First-principles data

Compound; Space group; System; Method; Remark; Result; experiment
Y2Al2SnSi; Amm2; -; DFT (r2SCAN); -; DOS at the Fermi level (SOC included) 0.28 per eV per atom; -
As2Se2S; C2/m; N_Se, site 4i at 0.27 0 0.33; r2SCAN+rVV10 with HSE06 band edges; further charges may be stable; "transition level (+1/-1) above Ev 0.10 eV; transition level (+1/-1) below Ec 1.01 eV"; -
AgNiCo2F8; Cmmm; -; hybrid DFT (HSE06); -; "maximum magnitude of the atomic-sphere moment μ(Co) 2.63 Bohr magnetons; maximum magnitude of the atomic-sphere moment μ(Ni) 1.77 Bohr magnetons; maximum magnitude of the atomic-sphere moment μ(Ag) 0.60 Bohr magnetons"; -
wurtzite BeO; P63mc; Li on Be's site next to a vacancy of Be; hybrid DFT (HSE06); Li_Be–v_Be can rearrange into a lower defect; "complex binding energy for Li_Be (q = -1) + v_Be (q = +1) ⇌ (Li_Be-v_Be) (q = 0) (positive = bound) 0.76 eV; complex binding energy for Li_Be (q = -1) + v_Be (q = 0) ⇌ (Li_Be-v_Be) (q = -1) (positive = bound) 0.39 eV; complex binding energy for Li_Be (q = -1) + v_Be (q = -1) ⇌ (Li_Be-v_Be) (q = -2) (positive = bound) -0.22 eV; complex binding energy for Li_Be (q = -1) + v_Be (q = -2) ⇌ (Li_Be-v_Be) (q = -3) (positive = bound) -1.18 eV"; -
Rb4As2Se5; Cm; -; r2SCAN+rVV10; -; "mean atoms-in-molecules (AIM) basin volume for Rb 29.2 Å^3; mean atoms-in-molecules (AIM) basin volume for As 28.9 Å^3; mean atoms-in-molecules (AIM) basin volume for Se 41.8 Å^3"; -
Ni2SeS; I-42d; -; hybrid DFT (HSE06); -; "maximum magnitude of the atomic-sphere moment μ(Ni) 1.44 Bohr magnetons; maximum magnitude of the atomic-sphere moment μ(Se) 0.21 Bohr magnetons; maximum magnitude of the atomic-sphere moment μ(S) 0.17 Bohr magnetons"; -
L10 AuCu; -; -; N12; -; frequency of the lowest Γ-point optical mode (negative values denote imaginary frequencies) 159.4 1/cm; -
C4H14Cl2N2OV; C2/c; -; r2SCAN+rVV10; -; "energy above hull (E_hull) 117 meV/atom; E_coh per atom 4.01 eV per atom; crystal density 1.63 g/cc"; -
BaAg6Zn2; P4/mmm; -; DFT (r2SCAN); -; "zz component of the Ba electric-field-gradient tensor in its principal axis system -2.22 ×10²¹ V/m²; Ba quadrupolar asymmetry parameter ηQ 0.00; modulus of the barium nuclear quadrupole coupling e²Qq/h 12.6 MHz; Ba NQR frequency ν_NQR (highest line) 6.32 MHz; zz component of the Zn electric-field-gradient tensor in its principal axis system -2.09 ×10²¹ V/m²; Zn quadrupolar asymmetry parameter ηQ 0.00"; -
palmierite-type Ba3P2O8 (0001)/rhombohedral LaAlO3 (0001) interface; -; -; r2SCAN+rVV10; -; "ideal work of separation (W_sep) 0.920 J m⁻²; shortest distance across the interface 2.52 angstrom; interface dipole potential step ΔV -1.97 eV"; -
TiFeRuGa; I-4m2; -; DFT (r2SCAN); -; "modulus of the gallium nuclear quadrupole coupling e²Qq/h 0.344 MHz; Ga NQR frequency ν_NQR (highest line) 0.172 MHz"; -
Sr2Cr3O8; P-1; -; r2SCAN+U shifted to the HSE06 gap; -; "long-wavelength index of refraction 2.26; high-frequency dielectric constant ε∞ 5.10; refractive index at a wavelength of 589 nm 2.66; Δn(λ → ∞) 0.434; 589 nm birefringence 1.056; direct absorption onset at α = 1 μm⁻¹ 2.13 eV"; -
SrGa2Te4; Cccm; -; r2SCAN+rVV10; -; "mean vibrational wavenumber of the Sr sublattice 90 1/cm; mean vibrational wavenumber of the Ga sublattice 161 1/cm; mean vibrational wavenumber of the Te sublattice 100 1/cm"; -
Ti2Ni2Ga(001) surface; P42/mnm; no spin; DFT (r2SCAN); -; specific surface energy 2.24 J m⁻²; -
InAlP2; I-42d; P 2p3/2 photoelectron line; hybrid DFT (HSE06); -; EB measured from E_VBM 127.48 eV; -
stannite-type Cu2HgGeS4; -; -3% biaxial strain in the (110) plane; HISS; -; computed min. direct gap 1.565 eV; unstrained Cu2HgGeS4 (high-temperature orthorhombic, Pmn21): band gap 1.6 eV
Mo2RhCo; P4/mmm; -; DFT (PBEsol); -; enthalpy of formation -0.09 eV per atom; -
Sr2Zn12Al5; R-3m; -; DFT (r2SCAN); -; "absorption cross section per unit volume of a small sphere in water from 400 to 700 nm 7.5 μm²/μm³; absorption cross section per unit volume of a small sphere in water from 700 to 1350 nm 2.4 μm²/μm³"; -
CaTi2O4-type magnesium chromite; -; -; r2SCANh; -; computed smallest valence-to-conduction band separation at the same k-point 3.67 eV; MgCr2O4 (Fd-3m): band gap 3.47 eV (nanostructure, UV-vis absorbance)
Hf3FeGa3; C2/m; -; DFT (r2SCAN); -; magnetic moment 0.00 μB per atom; -
monoclinic zirconium(IV) oxide; -; F_O–Ca_Zr center; DFT (r2SCAN); -; "E_rel (lowest found at r = 3.61 Å, q = -1, zero at the nearest pair) 0.50 eV; E_rel (lowest found at r = 3.75 Å, q = -1, zero at the nearest pair) 0.56 eV; E_rel (lowest found at r = 3.96 Å, q = -1, zero at the nearest pair) 0.52 eV; E_rel (lowest found at r = 4.31 Å, q = -1, zero at the nearest pair) 0.55 eV; E_rel (lowest found at r = 4.57 Å, q = -1, zero at the nearest pair) 0.54 eV; E_rel (lowest found at r = 4.81 Å, q = -1, zero at the nearest pair) 0.51 eV"; -
Ag4Al7; P1; Zn_Ag (site 2 of 4), 1 in 12; r2SCAN+SOC; -; density of states within about 0.4 eV of the Fermi energy 0.281 states/eV per atom; -
Mg3Cd2HgS6; P3m1; -; PET-MAD-S 1.6 (machine-learned potential); -; "VRH shear modulus G 17.24 GPa; polycrystalline Young's modulus (Hill) 47.08 GPa; elastic constant C11 82.39 GPa; elastic constant C12 49.75 GPa; elastic constant C13 42.28 GPa; elastic constant C33 90.22 GPa"; -
Sr3Ni2Cu2Sb4; P-3m1; -; r2SCAN+rVV10; -; "mean atoms-in-molecules (AIM) basin volume for Sr 19.7 Å^3; mean atoms-in-molecules (AIM) basin volume for Ni 18.2 Å^3; mean atoms-in-molecules (AIM) basin volume for Cu 19.8 Å^3; mean atoms-in-molecules (AIM) basin volume for Sb 33.8 Å^3"; -